## BaNb2O6(010)/BaF2(110)
r2SCAN+rVV10 with HSE06 band edges results
valence band offset (BaNb2O6 relative to BaF2): 2.10 eV
conduction band offset (BaNb2O6 relative to BaF2): -2.39 eV

## GeSi2As3 (C2/m)
r2SCAN+rVV10 results
V/N: 23 Å³/atom

## Ca2AlRhO6 (P2_1/c)
r²SCAN results
elastic constant C46: -4.8 GPa

## KH3Se2O6 (Pbcn)
r2SCAN+rVV10 results
electron effective mass parallel to the layers: 1.5 m_e
electron effective mass for density of states calculations: 1.4 m_e
effective density of states for electrons at T = 300 K: 4e+19 cm⁻³
ΔE to next CB: 0.10 eV
m_h: 6.6 m_e
m_h* (∥ layers): 5.6 m_e

## Ca2CuO2Cl2 (I4/mmm)
r2SCAN+U results
largest local spin moment inside an integration sphere: 0.59 μ_B
observed: ordered moment 0.25 μB (for Cu, neutron diffraction)

## HfZr2SiC4 (P3m1), +0.75% biaxial strain in the (11-20) plane
PBEsol results
remark: doubtful
low-frequency dielectric constant: 22

## L12-ordered AgAu3
r²SCAN results
remark: metallic, and in good metals electrons carry most of the heat
bulk modulus divided by modulus of rigidity: 6.03
longitudinal speed of sound: 3.21 km s⁻¹
transverse elastic wave velocity v_t: 1.18 km s⁻¹
average sound velocity: 1.34 km s⁻¹
Debye characteristic temperature: 154 K
κ_min: 0.46 W/(m K)

## Mg5VRh6 (Cmmm)
r²SCAN results
Drude plasma frequency: 4.69 eV
root-mean-square Fermi velocity: 5.04 ×10⁵ m/s
ρ·λ: 12.2 ×10⁻¹⁶ Ω m²
lowest free-carrier plasma energy: 4.50 eV
maximum Drude plasma frequency: 4.94 eV
ρλ product along the best axis: 11.0 ×10⁻¹⁶ Ω m²

## KNbO3 (Pm-3m)
r²SCAN results
remark: doubtful
hole effective mass (harmonic mean over directions): 1.474 m_e

## Fe3Rh4Si (I4/mmm)
r²SCAN results
E_form: -0.4 eV/atom

## La2UTc2 (P4/mbm)
r2SCAN+rVV10 results
V/N: 23 Å³/atom

## C14H18N4O3 (P-1)
r2SCAN+SOC results
r2SCAN+SOC band gap: 3.50 eV

## Sr3IrIn3Ge2 (P-62m)
r²SCAN results
Drude plasma frequency: 3.10 eV
root-mean-square Fermi velocity: 3.51 ×10⁵ m/s
ρ·λ: 22.0 ×10⁻¹⁶ Ω m²
lowest free-carrier plasma energy: 2.31 eV
maximum Drude plasma frequency: 3.42 eV
ρλ product along the best axis: 18.2 ×10⁻¹⁶ Ω m²

## TaTcOsGe (F-43m)
r2SCAN+rVV10 results
theoretical energy band gap: 0.0 eV

## Ba6PdAu (R-3)
r²SCAN results
DOS(E_F) (with SOC): 0.74 per eV per atom

## GaPTeS3 (P1)
r2SCAN+rVV10 shifted to the HSE06 gap results
refractive index at 589 nm at 7° to the c axis: 2.62
index of refraction at 41° to the b-axis for a wavelength of 589 nm: 2.74
refractive index for 589 nm light polarised at an angle of 49° to the a-axis: 2.85